Computed values

Ba4ZrV3O12 (space group C2) was studied in r2SCAN+U, where its Neel temperature equals 44 K, its mean field temperature equals 83 K, its Curie Weiss temperature equals -48 K, its magnon bandwidth equals 60 meV, its fastest magnon speed equals 17 km/s and its slowest magnon speed equals 8.6 km/s.
Within DFT (r2SCAN), Zr2Co2Au (space group P4/mbm) is found to have a Neel temperature of 453 K, a mean field temperature of 786 K, a Curie Weiss temperature of 621 K, a magnon bandwidth of 966 meV and a fastest magnon speed of 73 km/s.
Within DFT (r2SCAN), Sr2PdRhO6 (space group C2/m) is found to have a Neel temperature of 50 K, a mean field temperature of 66 K, a Curie Weiss temperature of -73 K, a magnon bandwidth of 36 meV, a fastest magnon speed of 27 km/s and a slowest magnon speed of 15 km/s.
MnSbO (space group P4/nmm) was studied in DFT (r2SCAN), where its Neel temperature equals 464 K, its mean field temperature equals 593 K and its magnon bandwidth equals 93 meV.
gadolinium scandium oxide (space group R-3) was studied in DFT (r2SCAN), where its Neel temperature equals 4.3 K, its mean field temperature equals 7.2 K, its Curie Weiss temperature equals -6.7 K, its magnon bandwidth equals 0.53 meV, its fastest magnon speed equals 0.17 km/s and its slowest magnon speed equals 0.13 km/s. Experimentally, GdScO3 (Pnma) has a Néel temperature of 2.6 K (by magnetisation and heat capacity, on a single crystal) and a Curie-Weiss temperature of -6 K (approximate, Curie-Weiss fit 1.2-80 K, magnetic susceptibility).
Within r2SCAN+U, Ba2FeTeO6 (space group C2/m) is found to have a Neel temperature of 16 K, a mean field temperature of 33 K, a Curie Weiss temperature of -51 K, a magnon bandwidth of 5.5 meV, a fastest magnon speed of 3.2 km/s and a slowest magnon speed of 1.0 km/s.
Within r2SCAN+rVV10, C8H4MnO4 (space group P2/c) is found to have a Neel temperature of 25 K, a mean field temperature of 53 K, a Curie Weiss temperature of -13 K, a magnon bandwidth of 7.7 meV and a fastest magnon speed of 2.2 km/s.
Mg3MnTe4 (space group P-4m2) was studied in DFT (r2SCAN), where its Neel temperature equals 74 K, its mean field temperature equals 183 K, its Curie Weiss temperature equals -184 K, its magnon bandwidth equals 20 meV and its fastest magnon speed equals 9.3 km/s.
LiMgCoF6 (space group P42nm) was studied in r2SCAN+U, where its Neel temperature equals 0.46 K, its mean field temperature equals 6.9 K and its Curie Weiss temperature equals -6.5 K.
Y2ScVO6 (space group R3) was studied in r2SCAN+U, where its Neel temperature equals 0.86 K, its mean field temperature equals 1.4 K, its Curie Weiss temperature equals -0.98 K, its magnon bandwidth equals 0.68 meV, its fastest magnon speed equals 0.27 km/s and its slowest magnon speed equals 0.13 km/s.
Within r2SCAN+U, Rb3Mn2F7 (space group I4/mmm) is found to have a Neel temperature of 48 K, a mean field temperature of 91 K, a Curie Weiss temperature of -97 K, a magnon bandwidth of 9.4 meV and a fastest magnon speed of 3.9 km/s.
Within r2SCAN+U, PbFe2V2O8F2 (space group C2/m) is found to have a Neel temperature of 12 K, a mean field temperature of 37 K, a Curie Weiss temperature of -51 K, a magnon bandwidth of 3.9 meV and a fastest magnon speed of 1.6 km/s.
Within r2SCAN+rVV10, TlTcH2Cl8 (space group C2/m) is found to have a Neel temperature of 77 K, a mean field temperature of 180 K, a Curie Weiss temperature of 138 K, a magnon bandwidth of 88 meV, a fastest magnon speed of 18 km/s and a slowest magnon speed of 3.0 km/s.
Within DFT (r2SCAN), TaCo2Cu (space group P4/mmm) (remark: With all its spins parallel, the crystal lies 4.2 meV per spin above this order in r2SCAN, which is far less than in the model. So its spins don't follow the model, and none of these values can be relied on) is found to have a Neel temperature of 104 K, a mean field temperature of 130 K, a Curie Weiss temperature of -372 K, a magnon bandwidth of 179 meV, a fastest magnon speed of 89 km/s and a slowest magnon speed of 67 km/s.
AlCrSbO6 (space group P42nm) was studied in r2SCAN+U, where its Neel temperature equals 17 K, its mean field temperature equals 24 K, its Curie Weiss temperature equals 4.9 K, its magnon bandwidth equals 8.8 meV and its fastest magnon speed equals 1.6 km/s.
Within DFT (r2SCAN), Ti2PdAu (space group P4/mmm) is found to have a Neel temperature of 155 K, a mean field temperature of 368 K and a magnon bandwidth of 571 meV.
BaCrSn2F8 (space group P-1) was studied in r2SCAN+U+rVV10, where its Neel temperature equals 3.8 K, its mean field temperature equals 7.4 K, its Curie Weiss temperature equals -1.4 K, its magnon bandwidth equals 1.3 meV, its fastest magnon speed equals 0.44 km/s and its slowest magnon speed equals 0.09 km/s.
Within DFT (r2SCAN), Ti3Pt2Ga (space group P4/mmm) is found to have a Neel temperature of 239 K, a mean field temperature of 431 K and a magnon bandwidth of 724 meV.
Within r2SCAN+U+rVV10, SrCa2MnBr8 (space group P2/m) is found to have a Neel temperature of 0.93 K, a mean field temperature of 1.4 K, a Curie Weiss temperature of -1.6 K and a magnon bandwidth of 0.16 meV.
Within r2SCAN+U, MgFe2F6 (space group Pnnm) is found to have a Neel temperature of 14 K, a mean field temperature of 26 K, a Curie Weiss temperature of -24 K, a magnon bandwidth of 3.7 meV, a fastest magnon speed of 1.2 km/s and a slowest magnon speed of 0.25 km/s.
Within r2SCAN+U, BaCoSbO5 (space group C2/c) is found to have a Neel temperature of 36 K, a mean field temperature of 56 K, a Curie Weiss temperature of -66 K, a magnon bandwidth of 8.0 meV, a fastest magnon speed of 5.6 km/s and a slowest magnon speed of 1.9 km/s.
Within r2SCAN+rVV10, Ni(IO3)2·2H2O (space group Pbca) is found to have a Neel temperature of 2.6 K, a mean field temperature of 4.0 K, a Curie Weiss temperature of -4.0 K, a magnon bandwidth of 1.0 meV, a fastest magnon speed of 0.70 km/s and a slowest magnon speed of 0.30 km/s. Experimentally, Ni(IO3)2·2H2O (Pbca) has a Néel temperature of 3.08 K (β, nuclear magnetic resonance). Experimentally, Ni(IO3)2(H2O)2 (phase not stated) has a Curie-Weiss temperature of -5 K.
Within r2SCAN+U, BaMn2(P2O7)2 (space group P-1) is found to have a Neel temperature of 22 K, a mean field temperature of 32 K, a Curie Weiss temperature of 16 K, a magnon bandwidth of 7.2 meV, a fastest magnon speed of 1.3 km/s and a slowest magnon speed of 0.46 km/s.
Within DFT (r2SCAN), Ba3CaRuO6 (space group R-3c) is found to have a Neel temperature of 4.2 K, a mean field temperature of 7.4 K, a Curie Weiss temperature of -13 K, a magnon bandwidth of 2.2 meV, a fastest magnon speed of 1.6 km/s and a slowest magnon speed of 0.72 km/s.